DFT-r2SCAN predicts that V6MoRh in Cmmm has a bulk modulus B of 223 GPa.
r²SCAN+rVV10 predicts that Y8Sb3PTe4 in R-3m has a bulk modulus B of 68 GPa.
PET-MAD-S 1.6 (machine-learned potential) predicts that HfSiC2 in #31 has a bulk modulus B of 207 GPa.
DFT-r2SCAN gives Ni4Ca3Ge4 in #71 a bulk modulus B of 95 GPa.
DFT-r2SCAN predicts that Ga2Cu2Ni3 in #12 has a bulk modulus B of 167 GPa.
DFT-r2SCAN gives cubic Ti2C a bulk modulus B of 148 GPa.
Experimentally, LaS (Fm-3m) has a bulk modulus of 83 GPa (fcc). DFT-PBEsol predicts that NaCl-type LaS has a bulk modulus B of 90 GPa.
DFT-PBEsol predicts that LuYO3 in #148 has a bulk modulus B of 154 GPa.
EAM (force field) gives Pt6PdTi in #12 a bulk modulus B of 256 GPa.
Experiment gives Sb2Te3 (R-3m) a bulk modulus of 40 GPa (equation of state with B' = 4.0). r²SCAN+rVV10 predicts that Sb2Te3 in #12 has a bulk modulus B of 22 GPa.
PET-OMat-S (machine-learned potential) predicts that Mn2Fe2PtNi3 in I4mm has a bulk modulus B of 138 GPa.
DFT-r2SCAN predicts that Sn3PdNi2Sc3 in #189 has a bulk modulus B of 114 GPa.
DFT-r2SCAN gives Fe6Y12Ge in #204 a bulk modulus B of 55 GPa.
DFT-r2SCAN gives Ba2MgAg2 in C2/m a bulk modulus B of 24 GPa.
DFT-r2SCAN predicts that PtNi4Ca2Ge3 in #115 has a bulk modulus B of 117 GPa.
DFT-r2SCAN predicts that Ag4YSr3 in #123 has a bulk modulus B of 37 GPa.
DFT-r2SCAN gives SnTi4C2P in #187 a bulk modulus B of 165 GPa.
PET-OMat-S (machine-learned potential) predicts that CuAg2W in #139 has a bulk modulus B of 146 GPa.
r²SCAN+rVV10 gives LiBeSb in R3m a bulk modulus B of 59 GPa.
DFT-r2SCAN gives Ru2SrAsP in #107 a bulk modulus B of 90 GPa.
DFT-r2SCAN predicts that PtCo3Sc2 in #166 has a bulk modulus B of 151 GPa.
DFT-r2SCAN predicts that Sn4Pd3IrSr2 in #115 has a bulk modulus B of 85 GPa.
DFT-r2SCAN predicts that ZnBiSrBaO6 in #216 has a bulk modulus B of 105 GPa.
DFT-r2SCAN predicts that Al2ReMo2VNb2 in #5 has a bulk modulus B of 213 GPa.